tetragonal Ca$_{5}$Ge$_{3}$H in I4/mcm by r2SCAN -> formation energy -0.74 eV per atom
rhombohedral ThLi$_{8}$O$_{6}$ in R-3 by r2SCAN -> formation energy -2.37 eV per atom
K4Zn3In2Sb3 in P3m1 by r2SCAN+rVV10 -> formation energy -0.38 eV per atom
rhombohedral Lu$_{2}$N in R-3m by r2SCAN -> formation energy -1.30 eV per atom
tetragonal Al$_{4}$CuRu in I422 by PET-OMAD-S (machine-learned potential) -> formation energy -0.33 eV per atom
rhombohedral ScHo$_{3}$O$_{6}$ in R-3 by PBE -> formation energy -3.59 eV per atom
monoclinic antimony telluroiodide (SbTeI) in C2/m by r2SCAN+rVV10 -> formation energy -0.26 eV per atom [measured: formation enthalpy -55.9 kJ/mol (at 298 K, by electromotive force measurements)]
rhombohedral HgCaO$_{2}$ in R-3m by r2SCANh -> formation energy -1.91 eV per atom
NaAg$_2$SbCl$_6$ in R-3, no. 148 by r2SCAN+rVV10 -> formation energy -1.09 eV per atom
MnUNSe in P4/nmm by r2SCAN+rVV10 -> formation energy -1.24 eV per atom
SbBO4 in I41/amd by r2SCAN -> formation energy -1.79 eV per atom
orthorhombic GeSiH$_{2}$Cl$_{6}$ in Pmc2$_{1}$ by r2SCAN+rVV10 -> formation energy -1.01 eV per atom
IrCu2Al3 in P4/mmm by LDA -> formation energy -0.44 eV per atom
cubic AlBePt$_{6}$ in Fm-3m by r2SCAN -> formation energy -0.49 eV per atom
hexagonal La$_{3}$Sb in P6$_{3}$/mmc by r2SCAN -> formation energy -0.66 eV per atom
orthorhombic In$_{4}$PdNa in Pmma by r2SCAN -> formation energy -0.34 eV per atom
hexagonal CeK$_{2}$F$_{6}$ in P-62m by r2SCAN -> formation energy -3.65 eV per atom
cubic SnVMn$_{2}$ in Fm-3m by PBEsol -> formation energy -0.01 eV per atom
trigonal Bi$_{2}$BaO$_{6}$ in P-31m by rev-vdW-DF2 -> formation energy -1.47 eV per atom
orthorhombic sodium cobalt phosphate (NaCoPO$_{4}$) in Aem2 by PBE -> formation energy -1.81 eV per atom
tetragonal WLi$_{2}$Se$_{4}$ in I-42m by r2SCAN -> formation energy -0.76 eV per atom
hexagonal NiMg$_{2}$Si in P6$_{3}$/mmc by r2SCAN -> formation energy -0.28 eV per atom
LiMgBN2 in I-4m2 by vdW-DF3-opt2 -> formation energy -1.05 eV per atom
orthorhombic Au$_{2}$LiPS$_{4}$ in I222 by r2SCAN+D4 -> formation energy -0.37 eV per atom